Compound & Symmetry & Case & Functional & Remark & Calculated E$_{gap}$ [eV] & experimental value \\
\hline
BaMg6Bi4 & I4/mmm & - & HSE06 & - & 0.00 & - \\
KCuHfTe$_{3}$ & Cmcm & - & HSE06 & - & 0.31 & - \\
Co$_{6}$Pd(100) & I4/mmm & 5.1 Å film & vdW-DF & - & 0.00 & - \\
ordered In$_{0.5}$Al$_{0.5}$Se & C2/m & - & vdW-DF3-opt1 & - & 0.00 & - \\
Na$_{3}$Sr(O$_{2}$)$_{4}$ & Fmmm & - & HSE06 & - & 0.00 & - \\
ordered Hf$_{0.5}$Ti$_{0.5}$PdSn & Pm & - & HSE06 & - & 0.65 & - \\
LiAgCdSiS$_{4}$ & I-4 & - & r²SCAN+rVV10 & - & 2.43 & - \\
ordered BiTe$_{0.5}$S$_{0.5}$ & R3m & - & r²SCAN & - & 0.00 & - \\
C10Br8N2 & P21/c & - & r²SCAN+D3(BJ) & - & 2.54 & - \\
UNi5Ge3 & Pnma & - & r²SCAN & - & 0.00 & - \\
LuGaB$_{2}$O$_{6}$ & R-3 & +3% biaxial strain in the (0001) plane, other dimensions held & HSE06 & - & 6.24 & - \\
SrPdTe & P63/mmc & - & HSE06 & - & 0.49 & - \\
Bi$_{2}$MgHfO$_{6}$ & P2$_{1}$/c & - & HSE06 & - & 4.09 & - \\
Na$_{2}$AlF$_{5}$ & P4/mmm & - & LDA & - & 5.95 & - \\
Ti$_{2}$MoRu$_{4}$Ag & P4/mmm & - & r²SCAN & - & 0.00 & - \\
C$_{15}$H$_{15}$F$_{3}$O & P2$_{1}$ & - & r²SCAN+rVV10 & - & 3.81 & - \\
AgAuZn$_{5}$ & P4/mmm & - & r²SCAN & - & 0.00 & - \\
KNa5H4F2 & Cmmm & - & AM05 & - & 3.91 & - \\
C$_{14}$H$_{14}$OSe & P-1 & - & HSE06 & - & 4.37 & - \\
CsBa$_{2}$O$_{6}$At & R-3 & - & HISS & - & 4.02 & - \\
BaLa2In2S7 & Pbam & on the r2SCAN structure & r²SCAN0 & - & 3.17 & - \\
Mg$_{2}$Cr$_{2}$O$_{7}$(110) & C2/m & 14.8 Å film & HSEsol & doubtful: the cells may be in different spin or electronic states, so their differences needn't come from the stated change & 1.56 & - \\
Zr$_{3}$Cu$_{4}$Ge$_{4}$ & Immm & - & HSE06 & - & 0.00 & - \\
WP$_{2}$ & Cmc2$_{1}$ & +1.2% shear strain between [100] and [001] & TM & - & 0.00 & unstrained WP2 (Cmc21): band gap 0 eV (a metal, no gap) \\
Pt$_{2}$MgGa & P4/mmm & on the lattice of Pt2AgGa & mBEEF & - & 0.00 & - \\
NaLiH2 & R-3m & - & r²SCAN & - & 4.70 & - \\
Hg4OTe3 & P3m1 & - & LDA & - & 0.00 & - \\
Fr$_{3}$CsH$_{4}$O$_{4}$ & P1 & - & HSE12s & - & 4.76 & - \\
rhombohedral CsPbF$_{3}$ & - & - & HSE06 & - & 4.77 & - \\
Cs$_{2}$CaZn$_{2}$Se$_{3}$S & Cm & on the lattice of Cs2SrZn2Se3S & PBEsol+D3(BJ) & - & 1.76 & - \\
FrBiF$_{6}$ & R-3 & - & r²SCAN & - & 3.91 & - \\
ordered Sn$_{1.5}$SiGe$_{0.5}$N$_{4}$ & Cm & at 10 GPa & r²SCAN & - & 1.86 & - \\